r2SCAN+rVV10 run on Ti0.53Ta0.36Al0.11O2.12 glass (remark: a learned potential made the glass) finished: vibrational entropy S_vib at 300 K = 2.19 k_B per atom, E_ZPE = 75.3 meV per atom
r2SCAN+U run on NiPtIrO6 (space group P-31c) finished: molar heat capacity at constant volume at 50 K = 22.5 J/(mol K), molar heat capacity at constant volume at 100 K = 62.1 J/(mol K), molar heat capacity at constant volume at 200 K = 126.0 J/(mol K), molar heat capacity at constant volume at 298 K = 164.7 J/(mol K), molar heat capacity at constant volume at 600 K = 206.1 J/(mol K), molar heat capacity at constant volume at 1000 K = 217.8 J/(mol K)
PBEsol+DMFT run on Pd3AuSb8 (space group R-3) finished: Sommerfeld coefficient = 11.60 mJ/(mol K²)
r2SCAN+rVV10 run on PdCs2I2Br4 (space group #139) finished: S_vib at 50 K = 115.2 J/(mol K), S_vib at 100 K = 232.2 J/(mol K), S_vib at 200 K = 373.5 J/(mol K), S_vib at 298 K = 459.9 J/(mol K), S_vib at 600 K = 615.6 J/(mol K), S_vib at 1000 K = 729.9 J/(mol K)
PBEsol+DMFT run on alpha-Co (space group #194), -2% uniaxial strain along [1-100] finished: Sommerfeld coefficient = 12.43 mJ/(mol K²) [expt.: unstrained Co (hex, P63/mmc): Sommerfeld coefficient 4.7 mJ/(mol K²)]
r2SCAN run on Ga2Pd5Ge (space group #55) finished: energy above the convex hull = 44 meV per atom, crystal binding energy relative to isolated atoms = 4.31 eV per atom, total density of states (TDOS) at E_F = 0.38 per eV per atom, unrenormalized Sommerfeld coefficient γ_0 = 7.12 mJ/(mol K²), ρ_calc = 10.42 g cm⁻³
r2SCAN+rVV10 run on Bi2Y4Sb (space group #122) finished: energy above the convex hull = 44 meV per atom, crystal binding energy relative to isolated atoms = 4.65 eV per atom, total density of states (TDOS) at E_F = 0.42 per eV per atom, unrenormalized Sommerfeld coefficient γ_0 = 6.93 mJ/(mol K²), ρ_calc = 7.38 g cm⁻³, energy of formation including the spin-orbit interaction = -1.022 eV per atom
r2SCAN, harmonic run on ErIrBe4 (space group F-43m), element: Ir finished: upper-to-lower edge frequency ratio of the lowest phonon band gap (r2SCAN, 1 if no gap) = 1.85, r2SCAN zero-point vibrational energy = 65.5 meV per atom, DFT (r2SCAN) vibrational entropy at T = 298 K = 121.2 J/(mol K), iridium phonon band centre ω_av (r2SCAN) = 106 cm⁻¹, ⟨F⟩_Ir (r²SCAN) = 148 N/m, single-axis r.m.s. atomic displacement √⟨u²⟩ of Ir at T = 0 K (r2SCAN meta-GGA) = 0.0312 Å
r2SCAN run on Co2RaP2 (space group #139) finished: energy above the convex hull = 0.0 meV per atom, crystal binding energy relative to isolated atoms = 4.31 eV per atom, total density of states (TDOS) at E_F = 0.47 per eV per atom, unrenormalized Sommerfeld coefficient γ_0 = 5.50 mJ/(mol K²), ρ_calc = 7.23 g cm⁻³, energy of formation including the spin-orbit interaction = -0.777 eV per atom
PBEsol+DMFT run on hcp Ru (space group P63/mmc), -1.5% uniaxial strain along [11-20] finished: Sommerfeld coefficient = 2.159 mJ/(mol K²) [expt.: unstrained Ru (P63/mmc): Sommerfeld coefficient 2.95 mJ/(mol K²) (from 1.5 to 4 K, from the heat capacity)]
r2SCAN+U run on Pu3CaK4O8 (space group #166) finished: energy above the convex hull = 1 meV per atom, total density of states (TDOS) at E_F = 0.26 per eV per atom, unrenormalized Sommerfeld coefficient γ_0 = 9.9 mJ/(mol K²), ρ_calc = 6.48 g cm⁻³, DOS at the Fermi level (SOC included) = 0.36 per eV per atom
r2SCAN run on dolomite CaMg(CO3)2 (space group R-3) finished: molar heat capacity at constant volume at 50 K = 19 J/(mol K), molar heat capacity at constant volume at 100 K = 65 J/(mol K), molar heat capacity at constant volume at 200 K = 122 J/(mol K), molar heat capacity at constant volume at 298 K = 153 J/(mol K), molar heat capacity at constant volume at 600 K = 205 J/(mol K), molar heat capacity at constant volume at 1000 K = 230 J/(mol K) [expt.: heat capacity 157.53 J/(mol K) (dolomite, single crystal, 298 K)]